Simulation summary

According to DFT-PBEsol, Pb₂K₂AsSb (space group P3m1) has a calculated widest gap near the Fermi level of 0.339 eV and a calculated gap between filled and empty levels of 0.339 eV.
At the DFT-HSE06 level, GaIn₃P₂Sb₂ (space group P1) shows a calculated widest gap near the Fermi level of 0.243 eV and a calculated gap between filled and empty levels of 0.243 eV.
At the CAM-B3LYP level, Cd₃Mg₂S₅ (space group R3m) shows a calculated widest gap near the Fermi level of 5.481 eV and a calculated gap between filled and empty levels of 5.481 eV.
At the DFT-HSE06 level, neutral Vac_{S} in MnC₂N₂S₂ (space group P-1) (28 atoms per supercell) shows a calculated widest gap near the Fermi level of 3.616 eV, a calculated gap between filled and empty levels of 3.616 eV, a net spin moment of the cell of 0.000 μB and a largest spin moment on one atom of 4.054 μB. Measurements on undoped MnC2N2S2 (C2/m) find a band gap of 4.2 eV (powder, diffuse reflectance).